Calculated properties

## rhombohedral N in R-3c, at 1 GPa
DFT-LDA results
computed E_gap: 6.69 eV
experimental value: N2 (Pa-3): optical gap 8.5 eV (film, 6 K, VUV absorption)

## triclinic C18H28CoN14O2S2 in P-1
HSE06 hybrid DFT results
computed E_gap: 3.90 eV

## cubic Zn3NaRb4F12 in Im-3m
r2SCAN meta-GGA results
computed E_gap: 0.00 eV

## orthorhombic Ni3Ir in Imm2
HSE06 hybrid DFT results
computed E_gap: 0.00 eV

## orthorhombic Zr2CaBaO6 in Imm2
HSE06 hybrid DFT results
computed E_gap: 5.25 eV

## hexagonal Te2Se in P63mc, +3% uniaxial strain along [1-100]
GW (G₀W₀@r²SCAN) results
computed E_gap: 0.53 eV

## tetragonal AuNi6Mo in P4/mmm
r2SCAN meta-GGA results
computed E_gap: 0.00 eV

## orthorhombic CuRhFe2 in Cmmm
HSE06 hybrid DFT results
computed E_gap: 0.00 eV

## L-Mg2NF
GW (G₀W₀@r²SCAN) results
computed E_gap: 4.64 eV

## MgPdF6 in R-3
HSE06 hybrid DFT results
computed E_gap: 4.22 eV

## monoclinic C13H14BrNO3 in C2
HSE06 hybrid DFT results
computed E_gap: 5.34 eV

## orthorhombic Au3PdCa2 in Pmm2
r2SCAN meta-GGA results
computed E_gap: 0.00 eV

## Cu3InAl2 in P4/mmm
HSE12s results
computed E_gap: 0.00 eV

## monoclinic ZnMg3Cd4S2Te6 in Cm, +1.5% shear strain between [010] and [100]
vdW-DF-C09 results
computed E_gap: 0.99 eV

## rhombohedral Zn3Pb2S3Se2 in R3m, on the lattice of Hg2Zn3S3Se2
r2SCAN meta-GGA results
computed E_gap: 0.87 eV

## tetragonal Ni5AuPt4 in P4/mmm
HSE06 hybrid DFT results
computed E_gap: 0.00 eV